crystal, symmetry, system, theory, remark, result, experiment
Si₄CGe₃, "P-4m2, No. 115", "neutral missing Si atom (next to 4 Ge), 64-atom host supercell, chemical potentials taken from the elemental phases", PET-MAD-S 1.6 (machine-learned potential), -, E_form 1.52 eV, -
Pt(110) [Fm-3m]/Rh₂P(110) [Fm-3m] interface, -, -, r2SCAN+rVV10, -, work of separation per unit area 4.10 J/m^2; shortest interatomic distance across the interface 2.37 Å; interfacial contact potential 0.595 eV, -
ullmannite-type IrSbSe, -, calculated at 600 K, r²SCAN, -, frequency at 50% cumulative lattice thermal conductivity 59 cm⁻¹; frequency at 90% cumulative lattice thermal conductivity 115 cm⁻¹, -
Rb₂InNp₃O₁₂, "C2/m, No. 12", -, r2SCAN+U, -, net magnetization 0.00 μ_B/atom, -
GaAl₃BP₅, "R3m, No. 160", "(0001) biaxial strain, ε = +2%", GFN1-xTB (tight binding), -, cell volume per atom 20.4 A^3/atom, -
Föppl-structure lithium peroxide, -, -, r²SCAN, without LO-TO splitting, top zone-centre optical mode 835 cm⁻¹, "highest zone-centre phonon = 790 cm⁻¹ (powder, Raman)"
TlCdF₃ (thallium cadmium fluoride), "Pm-3m, No. 221", -, DD-PBE0, -, strong-absorption onset (α = 10 μm⁻¹) 6.894 eV; reflectance R at λ = 589 nm 5.960 %; n at 589 nm 1.646; optical extinction coefficient at a wavelength of 589 nm 0.000; n at 193 nm 2.018; optical extinction coefficient at a wavelength of 193 nm 0.000, -
SrNiCuGe, "R3m, No. 160", -, r²SCAN, -, electric field gradient Vzz at Sr -7.95 ×10²¹ V/m²; ηQ(Sr) 0.00; size of the Sr NMR quadrupolar coupling CQ 58.7 MHz; highest nuclear quadrupole resonance frequency of strontium 9.78 MHz; electric field gradient Vzz at Ni 3.74 ×10²¹ V/m²; ηQ(Ni) 0.00, -
Ti3Nb2C4, C2/m, -, r²SCAN, -, average on-site force constant of Ti 269 N/m; average on-site force constant of Nb 295 N/m; average on-site force constant of C 253 N/m, -
Na₃Tl₃PbCl₈, "R-3m, No. 166", -, r2SCAN+rVV10, -, calculated minimum direct band gap with spin-orbit coupling 3.53 eV, -
MnRuPtAl, "F-43m, No. 216", -, r²SCAN, -, rigidity modulus 107 GPa; Young's modulus E 274 GPa; Poisson ratio (ν) 0.28; mass density 11.3 g cm⁻³; bulk modulus of elasticity 206 GPa; universal elastic anisotropy index 0.27, -
amorphous Nb₂O₅-doped Al₂O₃ (16 mol% Nb₂O₅), -, -, r2SCAN with HSE06's shift, a learned potential made the glass, calculated E_Tauc 4.549 eV; refractive index n at λ = 633 nm 1.822, -
NbZn₂Ga (041) surface, "Cmcm, No. 63", -, r²SCAN, -, vacuum work function 4.42 eV, -
C9H6CrO3, P21/m, "H vacancy, site 4f at 0.47 0.14 0.86", r2SCAN+rVV10 with HSE06 band edges, further charges may be stable, number of unpaired electrons per defect of charge 0 1; number of unpaired electrons per defect of charge -1 0.00, -
PtSnS, P213, -, r²SCAN, -, elastic modulus c11 232 GPa; elastic modulus c12 70.1 GPa; elastic modulus c44 57.9 GPa, -
BaMo(BO₃)₂, "P-1, No. 2", -, r2SCAN+U, -, phonon cutoff frequency 1411 cm⁻¹; highest longitudinal-optic mode frequency at the Brillouin zone centre 1409 cm⁻¹; arithmetic mean of the phonon frequencies 500 cm⁻¹; first-moment Debye temperature 959 K; maximum phonon gap width Δω_max 222 cm⁻¹; zero-point energy 92.9 meV atom⁻¹, -